DFT results

Task: estimate the SevenNet-0 (machine-learned potential) result for GaCoIrSc in F-43m, #216.
Answer: average volume per atom 14.6 A^3/atom

Q: What does DFT (r2SCAN) give for TaAgCl6 in R-3, #148 (+0.75% biaxial strain in the (0001) plane)?
A: The average volume per atom is 25.4 A^3/atom.

Q: What does DFT-PBEsol give for In3MgCa3Sr in R3m, #160 (R3m order with 25% unlike pairs)?
A: The average volume per atom is 28.9 A^3/atom.

Q: What does DFT (r2SCAN) give for RuBa2OF6 in Cc, #9?
A: The average volume per atom is 15.5 A^3/atom.

Task: estimate the DFT (r2SCAN) result for SnCoHf in P-62m, #189.
Answer: average volume per atom 17.0 A^3/atom

Q: What does DFT (r2SCAN) give for Al12ScNi7Be2Na2O36 in Pm, #6?
A: The average volume per atom is 9.1 A^3/atom.

Task: estimate the r2SCAN+rVV10 result for Cs5OBrCl2 in Immm.
Answer: average volume per atom 40.4 A^3/atom

Task: estimate the hybrid DFT (HSE06) result for AuIn2 in Fm-3m (-0.5% biaxial strain in the (110) plane).
Answer: average volume per atom 23.7 A^3/atom
As measured, unstrained AuIn2 (Fm-3m) has a volume of 22.91 Å³/atom (diffraction).

Task: estimate the PET-OMat-S (machine-learned potential) result for In8ZnAg3 in Pm-3m, #221.
Answer: average volume per atom 25.0 A^3/atom

Task: estimate the r2SCAN+rVV10 result for Lu2AsTe in R-3m, #166.
Answer: average volume per atom 24.7 A^3/atom

Task: estimate the DFT (r2SCAN) result for PrCo2P2 in I4/mmm.
Answer: average volume per atom 15.4 A^3/atom

Task: estimate the DFT (r2SCAN) result for IrHf3Si3 in C2/m, #12.
Answer: average volume per atom 16.6 A^3/atom

Task: estimate the DFT (r2SCAN) result for InSnSb in P3m1 (+1.5% uniaxial strain along [0001]).
Answer: average volume per atom 29.7 A^3/atom

Q: What does DFT (r2SCAN) give for Ga5Fe2Zr4 in P2/m, #10?
A: The average volume per atom is 17.6 A^3/atom.

Q: What does DFT (r2SCAN) give for ReRb2CsO4 in I-4, #82 (+0.8% biaxial strain in the (001) plane)?
A: The average volume per atom is 22.1 A^3/atom.

Q: What does rev-vdW-DF2 give for GaBN2 in P-6m2, #187 (at 2 GPa)?
A: The average volume per atom is 12.0 A^3/atom.

Task: estimate the r2SCAN+rVV10 result for BiSc2AlTe5 in P3m1.
Answer: average volume per atom 31.5 A^3/atom

Q: What does PET-OMat-S (machine-learned potential) give for NaHS in P21/m?
A: The average volume per atom is 17.5 A^3/atom.

Task: estimate the vdW-DF3-opt2 result for δ-yttrium(III) sulfide.
Answer: average volume per atom 23.4 A^3/atom
In experiments on Y2S3 (P21/m), the volume is 23.57 Å³/atom (293 K, diffraction).

Task: estimate the DFT (r2SCAN) result for K3IrO5 in P1 (no spin).
Answer: average volume per atom 17.5 A^3/atom

Task: estimate the r2SCAN+rVV10+SOC result for ordered K1.5Na0.5ZnSe2 in Cm, #8.
Answer: average volume per atom 27.5 A^3/atom

Task: estimate the HSEsol result for Tl4SiS4 in Cc, #9.
Answer: average volume per atom 27.3 A^3/atom

Task: estimate the DFT (r2SCAN) result for PaSiB in P-6m2, #187.
Answer: average volume per atom 15.1 A^3/atom

Task: estimate the PET-OMat-S (machine-learned potential) result for Cu4PtNiLa2 in Pc, #7 (2 + 2 superlattice).
Answer: average volume per atom 19.0 A^3/atom

Q: What does r2SCAN+U give for murdochite-type MnMg6O8?
A: The average volume per atom is 9.8 A^3/atom.

Task: estimate the DFT (r2SCAN) result for Co21U2B6 in Fm-3m, #225.
Answer: average volume per atom 10.1 A^3/atom
Experiment gives it a volume of 10.19 Å³/atom (diffraction).

Task: estimate the DFT (r2SCAN) result for InMg2 in P-62m, #189.
Answer: average volume per atom 22.8 A^3/atom

Q: What does r2SCAN+rVV10 give for Cd3Gd2Ba4S10 in Cmc2_1, #36?
A: The average volume per atom is 26.2 A^3/atom.

Task: estimate the DFT (r2SCAN) result for PtNi3 in Pnma, #62.
Answer: average volume per atom 12.0 A^3/atom

Q: What does DFT (r2SCAN) give for Fe8Ge2B3 in Pmmn, #59?
A: The average volume per atom is 10.4 A^3/atom.

Q: What does EAM (force field) give for Cu2CoMo in P4/mmm, #123?
A: The average volume per atom is 12.6 A^3/atom.

Task: estimate the DFT (r2SCAN) result for Zr6C2O3N in C2/m, #12.
Answer: average volume per atom 12.5 A^3/atom